* CsHgC2O6 (space group #15): r²SCAN electron occupation of the 2p subshell per oxygen atom 4.7, occupied O 2p band center relative to the Fermi level -3.39 eV
* lanthanum dititanate (space group #12): PET-OMAD-S (machine-learned potential) (remark: doubtful: it relaxed to a cell whose proportions differ from the given one's by over 8%) mean atomic volume 16.8 Å^3/atom [lab value: La2Ti2O7 (P21): volume = 12.65 Å³/atom (diffraction)]
* CdCu2P8 (space group #1): HSE calculated lowest direct bandgap 1.47 eV
* Na2HOCl (space group #11): LDA conduction-band effective mass 0.40 mₑ
* BiCr(PO4)2 (space group P-3m1): r2SCAN+U hole effective mass in the ab plane 4.2 mₑ
* TiCoPtAl (space group F-43m), +1.2% uniaxial strain along [001]: r2SCAN+rVV10 near-Fermi-level density of states (DOS, window half-width ≈ 0.2 eV) 0.202 states/eV per atom, average electron speed at the Fermi level 2.895 10⁵ m/s, DOS spin polarization near EF 83.17 %, maximum spin magnetic moment on a single atom 1.685 μB, E_strained − E_unstrained 0.855 meV/atom, applied uniaxial stress (σ > 0 for tension) 1.736 GPa
* TcNaRbO4 (space group #82): HSE largest absolute integrated magnetization in any Tc atomic sphere 0.44 μB
* Fe4OF7 (space group P21): r2SCAN+U asymptotic Curie temperature -359 K